Calculated properties

According to a hybrid's calculation of manganese's light (HSE06 ΔSCF on r2SCAN+U's structure, scaled to measurement), Mg2O(OH)2 (P-3m1) has a photon energy of Mn(II) emission of 1.529 eV.
At the a hybrid's calculation of manganese's light (HSE06 ΔSCF on r2SCAN+U's structure, scaled to measurement) level, the lithium zinc aluminum oxide LiZn2AlO4 (Pmn2_1) shows a photon energy of Mn(II) emission of 2.35 eV.
According to a hybrid's calculation of manganese's light (HSE06 ΔSCF on r2SCAN+U's structure, scaled to measurement), PbSb2O6-type calcium metaantimonate has a photon energy of Mn(II) emission of 2.503 eV.
At the a hybrid's calculation of manganese's light (HSE06 ΔSCF on r2SCAN+U's structure, scaled to measurement) level, MgZn3S4 (P-43m) shows a photon energy of Mn(II) emission of 2.14 eV.
According to a hybrid's calculation of manganese's light (HSE06 ΔSCF on r2SCAN+U's structure, scaled to measurement), SrYMgTaO6 (P2_1) has a photon energy of Mn(II) emission of 1.66 eV.
At the a hybrid's calculation of manganese's light (HSE06 ΔSCF on r2SCAN+U's structure, scaled to measurement) level, calcium orthostannate (Pbam) shows a photon energy of Mn(II) emission of 1.765 eV.
At the a hybrid's calculation of manganese's light (HSE06 ΔSCF on r2SCAN+U's structure, scaled to measurement) level, Aurivillius-phase calcium bismuth tantalate (Cmc2_1) shows a photon energy of Mn(II) emission of 2.078 eV.